| Compound | Space group | Theory | Average volume per atom [Å³/atom] | observed |
|---|---|---|---|---|
| ThIn | Fd3̄m | GGA-PBEsol | 28 | ThIn (Pbcm): volume 29.22 Å³/atom (diffraction) |
| Ca₃Rh₄Ge₄ | I4̄3m | r²SCAN | 20 | - |
| β-trigermanium tetranitride | P6₃/m | PET-MAD-S 1.6+D3(BJ) (machine-learned potential) | 12 | - |
| B2 RuGa | Pm-3m | GGA-PBEsol | 13 | volume 13.64 Å³/atom (diffraction) |